crystal	symmetry	case	theory	result	lab value
K2CuVS4	Fddd	-	HSE06 hybrid DFT	computed band gap 2.29 eV	-
CSCl6	P-1	-	r2SCAN+D4	net magnetic moment μ 0.00 μB per atom	-
2H-CdI2	P-3m1	-	r2SCAN+rVV10	volume per atom 35.9 Å3/atom	CdI2 (P3m1): volume 35.47 Å³/atom (diffraction)
ScTeI	P21/m	-	G0W0 with spin-orbit coupling	computed band gap 2.24 eV	-
Rb2SnO3 (rubidium stannate)	Cmc21	-	optB86b-vdW	volume per atom 19.1 Å3/atom	-
WSiC2	P3m1	-	DFT (PBEsol)	elastic tensor component C13 130.4 GPa; elastic tensor component C33 495.2 GPa; elastic tensor component C44 72.59 GPa; directionally averaged bare plasma frequency 3.825 eV; basal-plane Drude plasma energy ħω_p 3.762 eV; free-carrier plasma energy in the c direction 3.946 eV	-
β-MgCl2	P-3m1	sheet, 2 layers	rVV10	energy of cleavage 0.23 J/m²	-
wurtzite gallium mononitride	P63mc	-	HSE06@PBE	computed band gap 3.20 eV	band gap 3.5 eV (2H, 2 K, gap at Gamma)